Simulation summary

Ba2La2Nd2Mg3HfTa2O18 (space group P-1) / DFT-r2SCAN / volume 13.0 Å³ per atom
Bi2SnCd (space group Pmmn, orthorhombic) / OFR2 (remark: doubtful: it includes the strain energy of another functional's geometry) / energy of formation 0.08 eV per atom
PbCsPS4 (space group Pnma, orthorhombic) / r2SCAN+rVV10 / volume 27.6 Å³ per atom [measured: volume = 28.09 Å³/atom (293 K, diffraction)]
V8CN2 (space group C2/m, monoclinic) / DFT-r2SCAN / resistivity times mean free path along worst axis 17.3 ×10⁻¹⁶ Ω m²
Sr2ZnBiP (space group P21/m), C on Bi's site / DD-RSH-CAM / transition level above valence band (0/-1) 0.00 eV / transition level below conduction band (0/-1) 0.92 eV
La2AuP2O (space group C2/m), holes / HSE06 with spin–orbit coupling / highest power factor over relaxation time (300 K) 5.6 ×10¹⁰ W/(m K² s) / highest power factor over relaxation time (600 K) 14 ×10¹⁰ W/(m K² s) / highest power factor over relaxation time (900 K) 19 ×10¹⁰ W/(m K² s)
WMo3 (space group Fm-3m, cubic) / SOGGA / lowest optical phonon at the zone centre (negative if imaginary) 184.0 cm⁻¹
magnesium wolframate (MgWO4) (space group C2, monoclinic) / r2SCANh, of the electrons alone, at long wavelengths / birefringence 0.235 / refractive index 1.904 [measured: MgWO4 (P2/c): refractive index = 2.2027 (at 633 nm, greatest principal value, prism coupler)]
Mo3Nb2Ta (space group P2/m, monoclinic) / DFT-PBEsol / density of states within about 0.2 eV of the Fermi level 0.628 states/eV per atom
In2Ba3Se6 (space group C2/c, monoclinic) / r2SCAN+rVV10 / mean Bader basin volume (Ba) 28.8 Å³ / mean Bader basin volume (In) 19.2 Å³ / mean Bader basin volume (Se) 37.3 Å³
PuInK2Cl6 (space group P2_1/c, monoclinic) / r2SCAN+rVV10 / nearest neighbours (Pu–Cl) 2.71 Å / nearest neighbours (In–Cl) 3.08 Å / nearest neighbours (K–Cl) 3.10 Å
Pd3GeAs (space group Pmc2_1, orthorhombic) / DFT-r2SCAN / reflectance (450 nm) 52 % / reflectance (550 nm) 53 % / reflectance (633 nm) 57 % / reflectance (650 nm) 58 %
NiAl(110) on Al2O3(0001) (corundum structure) / r2SCAN+rVV10 with HSE06 band edges / electron barrier 4.59 eV
Ba2YCu3O7 (space group Pmmm) / r2SCAN+D4 / bulk modulus 130 GPa [measured: bulk modulus = 114.8 GPa (single crystal, high-pressure X-ray diffraction)]
TiRbP2O7 (space group P2_1/c, monoclinic) / r2SCAN+U / other spins edge below the valence band top 2.54 eV / other spins edge above the conduction band bottom 0.67 eV
InBa3Sb3 (space group Cmce, orthorhombic) / r2SCAN+rVV10 / calculated band gap 0.45 eV
RuYO4 (space group P2_1/c, monoclinic) / DFT-r2SCAN (remark: has imaginary modes) / most imaginary phonon frequency -20 cm-1 / highest phonon frequency 767 cm-1 / highest longitudinal phonon frequency at gamma 767 cm-1
PdZr3 (space group Pm-3n, cubic) / DFT-r2SCAN / field gradient Vzz (Zr) 13.8 ×10²¹ V/m² / field gradient's asymmetry (Zr) 0.00 / quadrupole coupling size (Zr) 58.7 MHz / highest NQR line (Zr) 17.6 MHz / field gradient Vzz (Pd) 0.00 ×10²¹ V/m²
Gd3NSe3 (space group Pnma, orthorhombic) / DFT-r2SCAN / site moments (N) -0.04 μB
GaSiO3 (space group P-31m, trigonal), (10-11) surface plane / r2SCAN+rVV10 (remark: about 0.7 eV less on a face of like energy) / surface semilocal electron affinity 2.53 eV / surface semilocal ionisation energy 7.13 eV
C12H16Cl2CuN4O2 (space group P-1, triclinic) / r2SCAN+rVV10 shifted to the HSE06 gap / onset of direct absorption at 1 per μm 3.36 eV / calculated onset above band gap 0.00 eV / onset of direct absorption at 10 per μm 4.84 eV / direct absorption at 589 nm 0.00 per μm / efficiency of an ideal solar cell 0.5 μm thick by direct absorption 0.9 %
Ru4Sc5Ge (space group P4/mmm, tetragonal) / DFT-r2SCAN / electrons per atom (filled shells, Sc 3d) 1.8 / band centre from the Fermi level (filled shells, Sc 3d) -1.88 eV / electrons per atom (filled shells, Ru 4d) 7.5 / band centre from the Fermi level (filled shells, Ru 4d) -1.74 eV / electrons per atom (filled shells, Ge 4s) 1.5 / band centre from the Fermi level (filled shells, Ge 4s) -8.87 eV
amorphous 72.6In2O3–16Ga2O3–11.3SnO2 (mol%) / r2SCAN+rVV10 (remark: a learned potential made the glass) / harmonic heat capacity (500 K) 0.435 J/(g K) / harmonic heat capacity (600 K) 0.447 J/(g K)
C3H12NNaO8P2 (space group P-1, triclinic), (101) surface plane, 2 H (out of H2O) termination above O, Na, H2O, H, O (out of H2O) and H / r2SCAN+rVV10 / surface energy 0.43 J/m²